Calculated properties

| compound | space group | system | lab value | functional | remark | result |
|---|---|---|---|---|---|---|
| Zn5Ga12O2N14 | Pm | - | - | r2SCAN meta-GGA | - | cell volume per atom 12.1 A^3/atom |
| Cs2KPb3Po(CO3)2F3 | P3m1 | - | - | r2SCAN meta-GGA | - | net magnetic moment μ 0.00 μ_B/atom |
| Ba2BN2F | Pnma | Be_{B} | - | HSE06 hybrid DFT | - | acceptor ionization energy (−/0) 0.95 eV; charge-state transition level (−/0) under the CBM 2.75 eV |
| La3TaO7(001) grown on trigonal Si3N4(10-10) | - | - | - | r²SCAN+rVV10 with HSE06 band edges | - | E_v(La3TaO7) - E_v(Si3N4) -1.46 eV; E_c(La3TaO7) - E_c(Si3N4) -2.67 eV |
| In3AlNSb3 | Amm2 | - | - | PET-MAD-S 1.6 (machine-learned potential) | - | minimum optical phonon frequency ω_min at the Γ point (imaginary modes negative) 34.58 cm^-1 |
| Ca3SnF2 | Cmcm | electrons | - | HSE06 + SOC | - | maximum PF/τ at 300 K 14 ×10¹⁰ W/(m K² s); maximum PF/τ at 600 K 39 ×10¹⁰ W/(m K² s); maximum PF/τ at 900 K 62 ×10¹⁰ W/(m K² s) |
| LiLu2NbO6 | R3 | - | - | HSE06+BSE | doubtful | binding energy of the first direct exciton 1.128 eV; energy of the first bright exciton 4.654 eV; n_BSE(589 nm) 2.130 |
| NiIr7 | Fm-3m | - | - | PBEsol+DMFT at 600 K with a fixed double counting, paramagnetic | - | DMFT gap in the paramagnetic phase 0.0 eV; m*/m_band (DMFT) 1.18; DMFT electronic specific heat coefficient per formula unit 41.5 mJ/(mol K²); largest equal-time local moment ⟨m_z²⟩^(1/2) from dynamical mean-field theory (DMFT) 1.05 Bohr magnetons; DMFT long-time local moment along one axis in the paramagnetic state, maximum over sites 0.33 Bohr magnetons |
| Pt2AlSi | P21/m | - | - | r2SCAN meta-GGA | - | abs. cross section per particle volume (small sphere in water, 400–700 nm) 15 μm²/μm³; abs. cross section per particle volume (small sphere in water, 700–1350 nm) 9.7 μm²/μm³ |
| ZrGeTeSe3 | Cmc21 | - | - | r²SCAN+rVV10 | - | bulk modulus B_0 29 GPa |
| La3WO6Cl3 | P63/m | - | - | r2SCAN meta-GGA | - | bulk/shear modulus ratio 1.87; longitudinal sound velocity v_L 5.15 km s⁻¹; transverse acoustic velocity 2.88 km s⁻¹; Debye-averaged speed of sound 3.20 km s⁻¹; T_D 377 K; minimum phonon thermal conductivity 0.95 W/(m K) |
| CsLiZrS3 | Cmcm | - | - | r2SCAN meta-GGA | - | Li quadrupolar coupling magnitude 0.028 MHz; highest NQR transition frequency for Li 0.015 MHz; principal component of the electric field gradient at the zirconium site 2.99 ×10²¹ V/m²; Zr-site field-gradient asymmetry parameter 0.64; Zr quadrupolar coupling magnitude 12.7 MHz; highest NQR transition frequency for Zr 3.58 MHz |
| C14H24Cu2O18 | P-1 | - | - | r²SCAN+rVV10 | - | shear modulus 12.7 GPa; Young's modulus (Y) 32.1 GPa; lateral contraction ratio ν 0.27; volumetric mass density 1.97 g/cc; bulk modulus of elasticity 21.6 GPa; A_U 1.1 |
| CaRhGa4 | Cmcm | - | - | r2SCAN meta-GGA | - | principal component of the electric field gradient at the calcium site 1.91 ×10²¹ V/m²; Ca-site field-gradient asymmetry parameter 0.09; Ca quadrupolar coupling magnitude 1.89 MHz; highest NQR transition frequency for Ca 0.404 MHz; principal component of the electric field gradient at the rhodium site 3.93 ×10²¹ V/m²; Rh-site field-gradient asymmetry parameter 0.79 |
| AlGeP | P3m1 | - | - | r2SCAN meta-GGA | - | minimum optical phonon frequency ω_min at the Γ point (imaginary modes negative) 75.76 cm^-1; average κ_L at 300 K 46.35 W/(m K); κ_lat ⊥ c at 300 K 53.92 W/(m K); lattice thermal conductivity parallel to c (300 K) 31.23 W/(m K); average κ_L at 300 K (isotopically pure) 50.10 W/(m K) |
| Mg2MnSnO6 | R3 | absolute temperature 300 K | - | r²SCAN+U | - | κ_ph 14 W/(m K); isotopically pure κ_ph 15 W/(m K); κ_L at 100 nm grain size 7.4 W/(m K); phonon thermal diffusivity D_ph 4.8 mm²/s; isochoric heat capacity per unit volume 2.94 MJ/(m³ K); heat-capacity-weighted anharmonic phonon linewidth as a percentage of frequency 1.0 |
| monoclinic MgWO4 | - | - | - | r2SCAN meta-GGA | - | root mean square displacement (RMSD) of O along the crystallographic a axis at 298 K 0.075 Å; O rms displacement from equilibrium along b, ⟨u_b²⟩^(1/2), at 298 K 0.078 Å; u_rms of O along c at 298 K 0.077 Å |
| β-K2CO3 | C2/c | self-trapped hole | - | r2SCAN meta-GGA | - | self-trapping energy 0.92 eV; level energy relative to the VBM (E − E_VBM) 2.02 eV; lattice distortion energy 1.10 eV; activation energy for hopping 0.27 eV |
| C12H8Ag2N4 | C2/c | - | - | r²SCAN+rVV10 shifted to the HSE06 gap | - | static refractive index n(0) 2.04; electronic dielectric constant 4.17; 589 nm refractive index 2.16; optical birefringence (λ → ∞) 0.401; refractive-index anisotropy at 589 nm 0.511; Abbe no. 10 |
| C49-TiSi2(131)/Si(111):In_Si, interface site | - | 1.3 x 10^14 cm^-2 | - | r2SCAN meta-GGA | a nearly equal site gives another shift; an idealized interface; this method failed its lab check | electron barrier height 0.43 eV; Schottky barrier height for holes 0.35 eV |
| Zr2FeAu | P4/mmm | - | - | r2SCAN meta-GGA | - | DOS at the Fermi level 0.74 per eV per atom |
| CaCu4Al | Cmmm | - | - | r2SCAN meta-GGA | - | principal component of the electric field gradient at the calcium site 2.31 ×10²¹ V/m²; Ca-site field-gradient asymmetry parameter 0.23; Ca quadrupolar coupling magnitude 2.28 MHz; highest NQR transition frequency for Ca 0.485 MHz; principal component of the electric field gradient at the aluminum site 1.71 ×10²¹ V/m²; Al-site field-gradient asymmetry parameter 0.16 |
| CsYS2 | P63/mmc | - | - | SevenNet-l3i5 (machine-learned potential) | - | minimum optical phonon frequency ω_min at the Γ point (imaginary modes negative) 39.20 cm^-1 |
| Ba3Te2S | P-3m1 | - | - | r²SCAN+rVV10 | without LO-TO splitting | highest optical phonon frequency at Γ 190 cm^-1 |
| YScSb | I4/mmm | - | - | r²SCAN+rVV10 | - | Y 4d projected DOS at the Fermi level (states/eV per Y atom) 1.16; Sc 3d projected DOS at the Fermi level (states/eV per Sc atom) 1.10; Sb 5s projected DOS at the Fermi level (states/eV per Sb atom) 0.007; Sb 5p projected DOS at the Fermi level (states/eV per Sb atom) 0.063 |
| AgPtAsO6 | P-31c | - | - | r2SCAN meta-GGA | - | elastic constant C11 296 GPa; elastic constant C12 144 GPa; elastic constant C13 64.0 GPa; elastic constant C33 120 GPa; elastic constant C44 14.9 GPa; elastic constant C15 -17.4 GPa |
| Co(BrO4)2·6H2O | P-3m1 | - | - | HSE06 hybrid DFT | - | theoretical energy band gap 3.47 eV |
| rutile SnO2 | P42/mnm | (101) surface plane, t_film = 10.7 Å | SnO2 (P42/mnm): surface electron affinity 4.5 eV | TASK | - | conduction band minimum below the vacuum level 5.39 eV |
| Zn2MnAl3S8 | R-3m | - | - | r2SCAN meta-GGA | - | Mn quadrupolar coupling magnitude 0.534 MHz; highest NQR transition frequency for Mn 0.160 MHz; principal component of the electric field gradient at the aluminum site 0.20 ×10²¹ V/m²; Al-site field-gradient asymmetry parameter 0.50; Al quadrupolar coupling magnitude 0.707 MHz; highest NQR transition frequency for Al 0.203 MHz |
| CoSb3 | Im-3 | - | linear thermal expansion coefficient 9.9 10⁻⁶/K (skutterudite, 300 to 800 K, synchrotron powder XRD) | r2SCAN meta-GGA | - | average linear thermal expansion coefficient at 100 K 5.4 10⁻⁶/K; average linear thermal expansion coefficient at 200 K 7.9 10⁻⁶/K; average linear thermal expansion coefficient at 300 K 8.5 10⁻⁶/K; average linear thermal expansion coefficient at 400 K 8.8 10⁻⁶/K; average linear thermal expansion coefficient at 500 K 8.9 10⁻⁶/K; average linear thermal expansion coefficient at 700 K 9.0 10⁻⁶/K |
| Sr3Sc4O9 | R3 | v_{O}, 9b (0.01, 0.57, 0.03) | - | r²SCAN with HSE06 band edges | The perfect crystal gains by a distortion that a defect or a carrier set off in another calculation, so it is probably unstable at 0 K, and these numbers are for the undistorted form | ZPL position for hole capture by a center of charge +1 3.60 eV; Franck–Condon relaxation energy on hole trapping by the +1 charge state 1.26 eV; mean phonon energy E_ph for capture of a hole by the +1 charge state 49 meV; lower bound on the electron–phonon coupling strength (Huang–Rhys S) for hole capture at defect charge +1 26.0; classical barrier ΔE_b for non-radiative hole capture in the +1 charge state 1.08 eV; peak photon energy emitted if hole capture by the +1 charge state is radiative 2.33 eV |
| HfNb2C2 | Immm | - | - | r2SCAN meta-GGA | - | Im ε_inter at ħω = 3 eV 14; Im ε_inter at ħω = 5 eV 12 |